DFT results

LuTaO$_{4}$ [I4$_{1}$/a] / PBEsol (remark: without LO-TO splitting) / highest optical phonon frequency at Γ 798 cm⁻¹
Ho$_{2}$CF$_{2}$ [P$\bar{3}$m1] / r²SCAN / basal-plane hole effective mass 1.6 m_e / hole effective mass along [001] 16 m_e
Tl$_{2}$BiGaI$_{6}$ [R3] / r²SCAN+rVV10 / abs(C$_{Q}$) for Ga 1.56 MHz / Ga NQR frequency ν$_{NQR}$ (highest line) 0.778 MHz
Ag5AuTe6 [No. 2] / r²SCAN+rVV10 / Bader partial charge averaged over Ag sites 0.16 e / Bader partial charge averaged over Au sites -0.22 e / Bader partial charge averaged over Te sites -0.10 e
RbAuO$_{2}$ [Cmcm], conduction electrons / HSE06 + SOC / S at carrier concentration 1e+18 cm⁻³ and T = 900 K -784 uV/K / S at carrier concentration 1e+19 cm⁻³ and T = 900 K -586 uV/K / S at carrier concentration 1e+20 cm⁻³ and T = 900 K -389 uV/K / S at carrier concentration 1e+21 cm⁻³ and T = 900 K -201 uV/K
C$_{7}$H$_{6}$ClNO$_{2}$ [P$\bar{1}$] / r²SCAN+rVV10 / electron effective mass 7.50 m_e
galena (PbS) [Fm-3m] / TPSS / computed widest gap in the density of states around E$_{F}$ 0.393 eV / computed energy of the lowest unoccupied state relative to the highest occupied state 0.393 eV; vs experiment: band gap = 0.41 eV (powder, diffuse reflectance)
Ti$_{3}$W(PO$_{4}$)$_{6}$ [R3] / r²SCAN / density of states effective mass for electrons 10 m_e / effective density of states in the conduction band at room temperature 8.1e+20 cm^-3 / energy separation to the next conduction band 0.00 eV / hole effective mass m$_{p}$* 16 m_e / density-of-states mass m$_{d}$* for holes 18 m_e / 300 K effective density of valence-band states N$_{V}$ 2e+21 cm^-3
MgZn2WN4 [I-42m] / LDA / average volume per atom 12.0 Å³ per atom
Ge$_{2}$S$_{3}$Se [Pm] / rVV10 / VRH shear modulus G 20.12 GPa / isotropic Young's modulus in the Voigt–Reuss–Hill (VRH) scheme 51.58 GPa / Poisson's ratio (Hill) 0.282
CsCaI2Cl [P4/mmm] / r²SCAN+rVV10 / electric field gradient V$_{zz}$ at Cs -0.105 ×10²¹ V/m² / EFG asymmetry parameter η at the Cs site 0.00 / abs(C$_{Q}$) for Cs 0.0087 MHz / Cs NQR frequency ν$_{NQR}$ (highest line) 0.0019 MHz / electric field gradient V$_{zz}$ at Ca -2.87 ×10²¹ V/m² / EFG asymmetry parameter η at the Ca site 0.00
Ba$_{2}$Pd$_{3}$P$_{3}$ [Immm] / r²SCAN / average interband ε₂ between 800 and 2500 nm 17
amorphous Si77Ca23 oxynitride with 52% N / r²SCAN+rVV10 (remark: a learned potential made the glass) / optical dielectric constant 3.27 / static relative permittivity 8.96
CaMnAsH [P4/nmm] / SevenNet-l3i5 (machine-learned potential) / elastic stiffness coefficient c$_{44}$ 14.66 GPa / Poisson's ratio (Hill) 0.284 / aggregate compressional wave velocity V$_{P}$ 3.783 km s⁻¹ / polycrystalline shear wave velocity 2.078 km s⁻¹ / Debye characteristic temperature from elastic data 268.5 K
Ti$_{2}$W$_{5}$ [R$\bar{3}$m] / r²SCAN / elastic constant C$_{11}$ 363 GPa / elastic constant C$_{12}$ 196 GPa / elastic constant C$_{13}$ 178 GPa / elastic constant C$_{33}$ 407 GPa / elastic constant C$_{44}$ 94.1 GPa / elastic constant C$_{14}$ -12.2 GPa
TaPd [P4/nmm], -2% uniaxial strain parallel to [100] / PBEsol+DMFT / largest long-lived d-shell local moment in the paramagnetic state 0.011 Bohr magnetons / highest instantaneous on-site magnetic moment of the d electrons 0.819 Bohr magnetons / mass enhancement factor 1.008